DFT results

Sn5S2Te3 (Cm, #8), +2% biaxial strain parallel to (001), zero out-of-plane strain | DFT (r2SCAN) (remark: without LO-TO splitting) | ω_max(Γ): 226 1/cm
SrTiAs2O8 (C2/m, #12), CB electrons | r2SCAN + SOC | thermopower at 300 K for a doping level of 1e+18 cm⁻³: -609 μV K⁻¹ | thermopower at 300 K for a doping level of 1e+19 cm⁻³: -411 μV K⁻¹ | thermopower at 300 K for a doping level of 1e+20 cm⁻³: -214 μV K⁻¹ | thermopower at 300 K for a doping level of 1e+21 cm⁻³: -46 μV K⁻¹
scheelite-type YVO4 (I41/a), interstitial H, in the growth that favours it most | r2SCAN with HSE06 band edges | defect formation energy with EF halfway between the VBM and CBM: 0.44 eV
chalcopyrite InAgSe2 (I-42d, #122), mobile holes (h⁺) | r2SCAN + SOC (remark: The undoped crystal's own electrons and holes change the coefficient by 10 μV/K or more up to 10¹⁸ per cm³ at 600 K and up to 10¹⁹ at 900 K, and the second set's often at heavier doping and lower temperature too. Those values, of which some even have their sign reversed, hang on the gap, and on giving electrons and holes the same relaxation time. r2SCAN usually makes a gap too narrow. HSE06 gives these bands a gap of 0.90 eV) | maximum power factor divided by relaxation time at 300 K: 8.0 ×10¹⁰ W/(m K² s) | maximum power factor divided by relaxation time at 600 K: 27 ×10¹⁰ W/(m K² s) | maximum power factor divided by relaxation time at 900 K: 46 ×10¹⁰ W/(m K² s)
Ca2Zn2In intermetallic (Immm, #71) | DFT (r2SCAN) | Ca 3d projected DOS at the Fermi level (states/eV per Ca atom): 0.47 | Zn 3d projected DOS at the Fermi level (states/eV per Zn atom): 0.007 | In 5s projected DOS at the Fermi level (states/eV per In atom): 0.023 | In 5p projected DOS at the Fermi level (states/eV per In atom): 0.42
indium tin vanadium chloride InSnVCl6 (P312, #149) | r2SCAN+U+rVV10 | absolute difference between majority- and minority-spin VBM energies: 0.18 eV | absolute difference between majority- and minority-spin CBM energies: 1.54 eV
NiPt2 intermetallic (Immm, #71) | DFT (r2SCAN) | interband part of Im ε(ω) at a photon energy of 0.5 eV: 96 | interband part of Im ε(ω) at a photon energy of 0.75 eV: 58 | interband part of Im ε(ω) at a photon energy of 1 eV: 45 | interband part of Im ε(ω) at a photon energy of 1.25 eV: 39 | interband part of Im ε(ω) at a photon energy of 1.5 eV: 32 | interband part of Im ε(ω) at a photon energy of 2 eV: 24
wittichenite (Cu3BiS3) | DFT (r2SCAN) | mean atomic volume: 19.3 Å³ per atom; vs measured: volume 19.26 Å³/atom (diffraction)